r2SCAN+rVV10 gives tetragonal Ba3GeO [I4/mcm] a rate of change of the band gap with pressure of -20.5 meV/GPa, a computed ∂E_g/∂(ln V) of 0.88 eV, a computed direct-gap volume deformation potential a_V of 0.88 eV and an inverse volume compressibility of 42.7 GPa.
r2SCAN with spin–orbit coupling gives orthorhombic PbBaO3 [Imma] (remark: The undoped crystal's own electrons and holes change the coefficient by 10 μV/K or more up to 10¹⁸ per cm³ at 300 K, up to 10²⁰ at 600 K and up to 10²⁰ at 900 K, and the second set's often at heavier doping and lower temperature too. Those values, of which some even have their sign reversed, hang on the gap, and on giving electrons and holes the same relaxation time. r2SCAN usually makes a gap too narrow. HSE06 gives these bands a gap of 0.49 eV) an intrinsic thermopower at 300 K of -44 μV/K, an intrinsic thermopower at 600 K of -47 μV/K and an intrinsic thermopower at 900 K of -64 μV/K.
r2SCAN predicts that tetragonal Ir2DySi2 [I4/mmm] has a plasma energy of 4.51 eV, a r.m.s. Fermi speed of 5.80 ×10⁵ m/s, an interconnect figure of merit ρλ of 16.5 ×10⁻¹⁶ Ω m², an ω_p,min of 3.90 eV, a plasma frequency along the direction where it is highest of 5.53 eV and a product of resistivity and electron mean free path along the most favourable axis of 11.8 ×10⁻¹⁶ Ω m².
r2SCAN predicts that orthorhombic GaCa3N3 [Cmcm] (at 300 kelvin) has a 50% quantile of the κ_L-weighted phonon frequency distribution of 70 cm⁻¹ and a 90% quantile of the κ_L-weighted phonon frequency distribution of 241 cm⁻¹.
MACE-MPA-0+D3(BJ) (machine-learned potential) predicts that Cu2ZnBr4 [I-42m] has a lowest optical phonon frequency at Γ (imaginary shown as negative) of 47.02 cm⁻¹.
PET-OMAD-S (machine-learned potential) predicts that tetragonal InZnTiHf [P4mm] ((001) in-plane biaxial strain of +2.4%) (remark: without LO-TO splitting) has a highest-frequency Γ mode without LO–TO splitting of 226 cm⁻¹.
r2SCAN predicts that La2YMg9 [R-3m] has a nearest-neighbour Mg–Mg distance of 3.00 Å, a nearest-neighbour bond length d(Y–Mg) of 3.52 Å and a nearest-neighbour bond length d(La–Mg) of 3.57 Å.
r2SCAN gives trigonal GaZnCuF6 [P-31c] a mass density of 4.83 g/cm^3.
r2SCAN predicts that hexagonal Ga2Ni4ScLa [P-6m2] has an absorption cross section per unit volume of a small sphere in water from 400 to 700 nm of 19 μm²/μm³ and an absorption cross section per unit volume of a small sphere in water from 700 to 1350 nm of 6.3 μm²/μm³.
r2SCAN gives a (20-25) slab of rhombohedral Rh3Y2Ge [R-3m] a work function Φ of 3.58 eV.
HSE06 gives SbAsO4 [C2221] a volume per atom of 16.3 Å³ per atom. When SbAsO4 (P21/m) is measured, the volume is 14.65 Å³/atom (diffraction).
r2SCAN+U gives monoclinic Li2FeVP2O8 [P2_1/m] a V_zz at the Fe nucleus of 17.3 ×10²¹ V/m², an EFG asymmetry (Fe) of 0.36, a V_zz at the V nucleus of 1.23 ×10²¹ V/m², an EFG asymmetry (V) of 0.82, a V quadrupolar coupling constant C_Q (absolute value) of 1.54 MHz and a highest nuclear quadrupole resonance frequency of vanadium of 0.307 MHz.
r2SCAN+rVV10 gives Pm-3m NiAl(110) on I4/mmm Bi2O2Se(103) a d_min (film–substrate) of 1.81 Å.
HSE06+D3 predicts that orthorhombic CTe2 [Pbcn] has a computed minimum direct band gap of 1.607 eV and a direction-averaged hole mass m_h (harmonic mean) of 0.494 m_e.
LDA gives cubic Zn3MgSe4 [P-43m] a C44 of 31.72 GPa, a Poisson's ratio (Voigt–Reuss–Hill average) of 0.331, a longitudinal wave velocity of the polycrystalline aggregate of 4.415 km s⁻¹, an isotropic aggregate V_S of 2.219 km s⁻¹ and a Debye temperature from elastic constants of 259.7 K.
r2SCAN+rVV10 predicts that the orthorhombic RuAs2(001)/hexagonal ZnO(10-10) interface has a work of separation W_sep of 1.68 J m-2, a d_min (film–substrate) of 1.97 Å and an interface dipole Δ of 0.27 eV.
r2SCAN gives hexagonal GaRhZr [P6_3/mmc] a wavelength of the reflectance dip of 470 nm and a dip reflectance of 47 %.
r2SCAN predicts that rhombohedral Pd12RhFe6 [R-3] has an average net Bader charge per Fe atom of 0.67 e, an average net Bader charge per Rh atom of 0.03 e and an average net Bader charge per Pd atom of -0.34 e.
HSE06 gives tetragonal SrCu4TiO17P4 [P42_12] an ε_inf of 3.16, a refraction index of 1.78, a birefringence Δn of 0.006, an electronic zero-frequency reflectivity R(0) of 0.078 and a high-frequency polarizability α_∞ of 31.8 Å³ per formula unit.
r2SCAN+rVV10 with HSE06 band edges predicts that Pnma LaFeO3(001) on Fd-3m Si(110), fit 2 has a valence band lineup (film measured from the substrate) of -2.49 eV and a conduction band lineup (film measured from the substrate) of 0.0556 eV.
r2SCAN+SOC gives InAl2Ga2As5 [Imm2] a direction-averaged hole mass m_h (harmonic mean) of 0.177 m_e.
r2SCAN+rVV10 gives the 2D heterostructure ZrNI/Bi2Te2Se an interface binding energy of 13.95 meV/Å^2 and a separation between the two sheets of 3.76 Å.
PBEsol+U predicts that monoclinic Nb2GaCrO8 [C2/m] has a total magnetic moment per atom of 0.25 μ_B/atom.
r2SCAN+rVV10 gives triclinic C16H20N10O4S2Zn [P-1] an E_f of -0.22 eV per atom.
r2SCAN gives cristobalite SiO2 [P4_12_12] a K_0 of 15 GPa. Measurements on it find a bulk modulus of 16.4 GPa (Hill average of Brillouin-scattering elastic constants).
r2SCAN+rVV10 predicts that Sr2LaGaO [P4/mmm] has a Ga 4p orbital occupancy per atom of 3.1, a centre of gravity of the occupied Ga 4p states with respect to the Fermi energy of -0.89 eV, an O 2p orbital occupancy per atom of 5.1 and a centre of gravity of the occupied O 2p states with respect to the Fermi energy of -5.06 eV.
r2SCAN+rVV10 gives monoclinic AgTlCsBr6 [C2] a total magnetic moment per atom of 0.00 μ_B/atom.
r2SCAN predicts that orthorhombic RhV [Cmmm] ((100) in-plane biaxial strain of +1.5%) has a longest V–X distance (X = first-shell neighbor) of 2.830 Å and an out-of-plane strain ε_⊥ for the (100) orientation of -1.345 %.
r2SCAN gives tetragonal FeMgSc2C [P4/mmm] (remark: metallic, and in good metals electrons carry most of the heat) a Pugh's ratio B/G of 1.34, a longitudinal elastic wave velocity (v_l) of 7.18 km s⁻¹, a shear wave velocity of 4.39 km s⁻¹, a mean sound velocity v_m of 4.85 km s⁻¹, a Debye temp. of 570 K and a minimum phonon thermal conductivity of 1.4 W/(m K).
r2SCAN+rVV10 shifted to the HSE06 gap gives triclinic La2Pb4O7 [P-1] a refractive index at 11° from [001] at a wavelength of 589 nm of 2.33, an index of refraction at 589 nm along a principal axis tilted 33° from a of 2.38 and an index of refraction at 589 nm along a principal axis tilted 58° from b of 2.42.
r2SCAN+rVV10 gives amorphous B51C49 (at.%, density 1.772 g/cm³) (remark: a learned potential made the glass; this method failed its lab check; its conductivities tend to be low) a κ_AF(300 K) of 1.39 W/(m K) and a thermal diffusivity at 300 K of 0.777 mm²/s.
r2SCAN predicts that orthorhombic Ga4RhCa [Pmma] has a volume per atom of 18.1 Å³ per atom.